First-principles data

According to r²SCAN+D4, HgICl (Pmmn, #59) has a theoretical band-gap energy of 1.32 eV. As measured, Se (P3121) at ambient pressure has a band gap of 1.8 eV (298 K). At the PBE+D3 level, trigonal Se (P3221) (at 4 GPa) shows a theoretical band-gap energy of 0.22 eV. According to DFT-HSE06, Pr10Si6O20(CN2)N4 (P-1, #2) (remark: 4f levels left out) has a theoretical band-gap energy of 4.94 eV. According to DFT-HSE06, RbSbP2S6 (P2_1, #4) has a theoretical band-gap energy of 3.12 eV. Measurements on RbBr (Fm-3m) find a band gap of 7.2 eV. At the PBE0@PBE level, rock salt rubidium bromide (Fm-3m, #225) shows a theoretical band-gap energy of 6.25 eV. According to TPSS, MgTiSe3 (R-3, #148) has a theoretical band-gap energy of 0.34 eV. According to DFT-HSE06, CuTeSeBr (P2_1/c, #14) has a theoretical band-gap energy of 1.82 eV. According to r²SCAN+D3, AgHgSI (P2_12_12_1, #19) has a theoretical band-gap energy of 1.63 eV. According to DFT-HSE06, Li2SiO3 (lithium metasilicate) (C222_1, #20) has a theoretical band-gap energy of 7.32 eV. According to DFT-PBE, Ga3N2As (P3m1) has a theoretical band-gap energy of 0.00 eV. At the DD-RSH-CAM with spin-orbit coupling level, HgCdS2 (I-42d) shows a theoretical band-gap energy of 1.56 eV. In experiments on TlInS2 (C2/c), the band gap is 2.2 eV (indirect). At the DD-RSH-CAM with spin-orbit coupling level, TlInS2 (C2/c) shows a theoretical band-gap energy of 2.38 eV. In experiments on RbI (Fm-3m), the band gap is 6.1 eV (rocksalt). According to GW (G0W0 from PBE), rock salt rubidium iodide has a theoretical band-gap energy of 5.96 eV. According to DFT-PBE, YOs4B4 (P4_2/n, #86) has a theoretical band-gap energy of 0.00 eV. According to DFT-HSE06, RhO(OH) (rhodium oxyhydroxide) (P2_12_12_1, #19) has a theoretical band-gap energy of 2.77 eV. According to DFT-r2SCAN, wollastonite-1A (calcium metasilicate) has a theoretical band-gap energy of 5.56 eV. At the GLLB-SC level, MgBeSe2 (P3m1, #156) shows a theoretical band-gap energy of 4.60 eV. At the optB88-vdW level, MgMn6Sn6 (P6/mmm, #191) shows a theoretical band-gap energy of 0.00 eV. In the lab, LaPb3 (Pm-3m) shows a band gap of 0 eV (Cu3Au type, a metal, no gap). According to WC+SOC, LaPb3 (Pm-3m, #221) has a theoretical band-gap energy of 0.00 eV. As measured, LiZnAs (F-43m) has a band gap of 1.5 eV (direct). At the PBEsol+U level, half-Heusler lithium zinc arsenide shows a theoretical band-gap energy of 0.94 eV. At the DFT-r2SCAN level, Ba2F2ClI (P4mm, #99) shows a theoretical band-gap energy of 4.97 eV. Measurements on Hg3Te2Cl2 (I213) find a band gap of 3.0 eV. According to DFT-HSE06, Hg3Te2Cl2 (I2_13, #199) has a theoretical band-gap energy of 2.78 eV. According to G0W0 with spin-orbit coupling, Li2Ge2NbB3O12 (I-4, #82) has a theoretical band-gap energy of 7.13 eV. As measured, ZnS (F-43m) has a band gap of 3.7 eV (295 K, optical transmission). At the DFT-PBEsol level, zinc-blende ZnS (F-43m) shows a theoretical band-gap energy of 2.09 eV.